First-principles data

Bi2Ge3O9 [P63/m, #176]; optB86b-vdW; bulk modulus: 53 GPa
Mg2Zn3O8H8Br6 [P-1, #2]; r2SCAN+rVV10; bulk modulus: 29 GPa
ZnSb2O5 [Pbca, #61]; r²SCAN; bulk modulus: 109 GPa
Cs3Fe2F9 [P63/mmc, #194]; r2SCAN+U; bulk modulus: 25 GPa
Tl2Li3I5 [C2/m, #12]; PBEsol; bulk modulus: 17 GPa
LaTiO3 [R-3c, #167]; r2SCAN+U; bulk modulus: 179 GPa
Tl3InSb2Te2Se4 [P2/m, #10]; r²SCAN; bulk modulus: 28 GPa
VBO4 [I-4]; r2SCAN+rVV10; bulk modulus: 22 GPa
K2MoAs2O9 [P21/c, #14]; r²SCAN; bulk modulus: 37 GPa
CaZn2AlSi [Imm2]; PBEsol; bulk modulus: 74 GPa
TiV2Mo5 [I4/mmm, #139]; r²SCAN; bulk modulus: 235 GPa
RbIr4In6 [P-6m2]; r2SCAN+rVV10; bulk modulus: 111 GPa
Tl2Ge2O7 [Fd-3m]; r²SCAN; bulk modulus: 208 GPa
C3N3Cl3 [C2/c, #15]; r2SCAN+rVV10; bulk modulus: 14 GPa
tetradymite-type Bi2Te2Se [R-3m, #166]; r2SCAN+rVV10; bulk modulus: 30 GPa; vs lab value: Bi2Te2Se (alloy, R-3m): bulk modulus = 38.3 GPa (synchrotron powder diffraction)
WMoNiP3 [C2/m, #12]; r²SCAN; bulk modulus: 208 GPa
Sb2Se [C2/m, #12]; r2SCAN+rVV10; bulk modulus: 42 GPa
PrScSi [I4/mmm, #139]; r²SCAN; bulk modulus: 70 GPa
Zn4Si2O7(OH)2·H2O [Imm2, #44]; revPBE; bulk modulus: 73 GPa; vs lab value: bulk modulus = 74 GPa (orthorhombic hemimorphite, Brillouin spectroscopy)
AgTeSe2 [Pmn21, #31]; r2SCAN+rVV10; bulk modulus: 29 GPa
La2Ir2Cu [Immm, #71]; r²SCAN; bulk modulus: 112 GPa
K3PS4 [Pnma, #62]; r²SCAN; bulk modulus: 19 GPa
HfRh6Ge4 [P-6m2, #187]; r²SCAN; bulk modulus: 210 GPa
Y2HfN3 [Fddd, #70]; r²SCAN; bulk modulus: 204 GPa